Computed values

| Compound | Symmetry | System | Functional | Remark | Result | measured |
|---|---|---|---|---|---|---|
| Cs2KUBr6 | Fm-3m | - | r2SCAN+U shifted to the HSE06 gap | - | RI (long-wavelength limit) 1.70; optical dielectric constant 2.90; refractive index at a wavelength of 589 nm 1.75; energy at which direct absorption first reaches 1 per micrometre 2.91 eV; theoretical blueshift of the absorption onset from the bandgap 0.23 eV; energy at which direct absorption first reaches 10 per micrometre 3.18 eV | - |
| sodium titanium chloride Na$_2$Ti$_3$Cl$_8$ | C2/m | - | r2SCAN+U | - | Θ$_{CW}$ -98 K | - |
| K4Nb2OS10 | Pca21 | - | r2SCAN+rVV10 | - | E above hull 6 meV atom⁻¹; cohesive energy 4.22 eV/atom; calculated density 2.70 g cm⁻³ | - |
| francium manganese oxide FrMn$_2$O$_4$ | P$\bar{1}$ | - | r2SCAN+U shifted to the HSE06 gap | - | RI (long-wavelength limit) 2.13; optical dielectric constant 4.55; refractive index at a wavelength of 589 nm 2.29; birefringence in the long-wavelength limit 0.387; Δn at 589 nm 0.550; energy at which direct absorption first reaches 1 per micrometre 2.21 eV | - |
| α-Sn | - | - | PET-OMAD-S (machine-learned potential) | - | G$_{Hill}$ 18.45 GPa; E$_{Hill}$ 48.25 GPa; elastic stiffness constant C$_{11}$ 57.81 GPa; elastic stiffness constant C$_{12}$ 33.85 GPa; elastic stiffness constant C$_{44}$ 24.65 GPa; maximum zone-centre phonon frequency ω$_{max}$ of the modelled cell 183.2 cm⁻¹ | C11 69 GPa (semiconducting form), C12 29.3 GPa (gray tin), C44 36.2 GPa (semiconducting form); Sn (I41/amd): Young's modulus 55 GPa (298 K); Sn (β (tetragonal), I41/amd): shear modulus 20.6 GPa |
| Rb$_2$OHBr | P2$_1$/m | Ba$_{Rb}$, site 2e at 0.22 0.25 0.96 | r2SCAN+rVV10 with HSE06 band edges | further charges may be stable | donor level (+1/0) above E$_v$ 4.87 eV; donor ionization energy (+1/0) 0.18 eV | - |
| titanium platinum antimonide TiPt$_6$Sb | P4/mmm | - | DFT-r2SCAN | - | DOS(E$_F$) 0.65 per eV per atom | - |
| Y-Sc-Pd-Pt compound YScPdPt | Amm2 | - | DFT-r2SCAN | metallic, and in good metals electrons carry most of the heat | κ$_{el}$ at room temperature from the Wiedemann–Franz relation 35 W m⁻¹ K⁻¹; K/μ 3.24; longitudinal wave velocity 4.14 km s⁻¹; transverse acoustic velocity 1.93 km s⁻¹; Debye sound velocity v$_D$ 2.18 km s⁻¹; T$_{Debye}$ 237 K; glass limit of κ$_{lat}$ 0.60 W m⁻¹ K⁻¹ | - |
| Ga$_4$CdP$_4$S | R3m | - | DFT-r2SCAN | - | G-modulus 46.4 GPa; Young's modulus 117 GPa; Poisson's ratio ν 0.26; calculated density 4.30 g cm⁻³; inverse volume compressibility 81.4 GPa; universal anisotropy index (5G_V/G$_R$ + K$_V$/K$_R$ − 6) 0.56 | - |
| calcium zinc phosphide CaZnP | C2/m | (110) facet, 14.9 Å film | AM05 | - | work function 3.10 eV | - |
| ScRuSbO6 | P42nm | - | r2SCAN and HSE06 | signs depend on the cell's orientation | piezoelectric polarisation per unit strain, e$_{15}$ 0.21 C m⁻²; piezoelectric polarisation per unit strain, e$_{31}$ 0.40 C m⁻²; piezoelectric polarisation per unit strain, e$_{33}$ -0.23 C m⁻² | - |
| cobalt antimonide CoSb$_3$ | Im$\bar{3}$ | - | DFT-PBEsol | - | ΔE$_f$ -0.21 eV/atom | formation enthalpy -67 kJ/mol (skutterudite) |
| Sr3CaTe4 | Cmmm | - | r2SCAN+rVV10 | - | main component V$_{zz}$ of the EFG tensor at Ca 0.093 ×10²¹ V/m²; asymmetry parameter η of the Ca EFG tensor 0.45; absolute value of the nuclear quadrupole coupling constant of calcium 0.091 MHz; highest Ca NQR frequency 0.019 MHz | - |
| AgZn$_3$C$_4$O$_{12}$ | C2 | at 600 K | DFT-r2SCAN | - | a-axis κ$_{ph}$ within one 100 nm crystallite 1.3 W m⁻¹ K⁻¹; single-grain lattice thermal conductivity κ$_l$ (b axis, 100 nm grain) 1.2 W m⁻¹ K⁻¹; single-grain lattice thermal conductivity κ$_l$ (c axis, 100 nm grain) 1.5 W m⁻¹ K⁻¹ | - |
| Y-Ni-Cu-Zn compound YNiCuZn | R3m | - | DFT-HSE06 | - | frequency of the lowest Γ-point optical mode (negative values denote imaginary frequencies) 99.88 cm⁻¹ | - |
| rhodium palladium germanide RhPd$_3$Ge$_4$ | Pm | - | DFT-r2SCAN | - | main component V$_{zz}$ of the EFG tensor at Rh -2.82 ×10²¹ V/m²; asymmetry parameter η of the Rh EFG tensor 0.18 | - |
| Ba2FeSbS5 | Pnma | - | r2SCAN+rVV10 | without LO-TO splitting | highest-frequency Γ mode without LO–TO splitting 393 cm⁻¹ | - |
| CuInSe2 | P3m1 | - | PET-OMat-S (machine-learned potential) | - | elastic stiffness constant C$_{44}$ 12.95 GPa; Hill-averaged Poisson ratio 0.337; longitudinal wave velocity of the polycrystalline aggregate 3.681 km s⁻¹; transverse acoustic velocity v$_T$ in polycrystalline form 1.827 km s⁻¹; θ$_D$^el 207.7 K | CuInSe2 (I-42d): Poisson's ratio 0.35 (polycrystal, 295 K, from pulse-echo speeds of sound); CuInSe2 (chalcopyrite, I-42d): Debye temperature 218 K; CuInSe2 (diamond-like, I-42d): longitudinal speed of sound 3.77 km/s (literature experiment), transverse speed of sound 2.1 km/s (literature experiment) |
| ScPd$_3$(100)/Na$_3$PaF$_8$(001) stack | - | - | r2SCAN+rVV10 | this method failed a lab check: work of separation | work of separation per unit area 0.625 J m-2 | - |
| bixbyite In$_2$O$_3$ | Ia$\bar{3}$ | Ti$_{In}$–Si$_{In}$ complex | DFT-HSE06 | - | binding energy of the complex (Si$_{In}$[+1] + Ti$_{In}$[+1] + h⁺ ⇌ (Si$_{In}$–Ti$_{In}$)[+3], energy cost of separating the pair) 0.26 eV; binding energy of the complex (Si$_{In}$[+1] + Ti$_{In}$[+1] ⇌ (Si$_{In}$–Ti$_{In}$)[+2], energy cost of separating the pair) 0.14 eV | - |
| Ni-Cu-Au compound NiCuAu$_6$ | I4/mmm | - | DFT-r2SCAN | - | optical absorption per unit volume of a small spherical particle in water between 400 and 700 nm 24 μm²/μm³; optical absorption per unit volume of a small spherical particle in water between 700 and 1350 nm 3.3 μm²/μm³ | - |
| CaAgCuF6 | P-31c | - | DFT-r2SCAN | - | theoretical energy band gap 0.49 eV | - |
| magnesium zinc oxide Mg$_2$Zn$_3$O$_5$ | Imm2 | - | DFT-HSE06 | - | ΔE$_f$ -1.99 eV/atom | - |
| scandium aluminum nitride ScAl$_3$N$_4$ | Cm | Zr$_{Sc}$ | r2SCAN with HSE06 band edges | further charges may be stable | donor level (+1/0) above E$_v$ 4.06 eV; donor ionization energy (+1/0) 0.97 eV | - |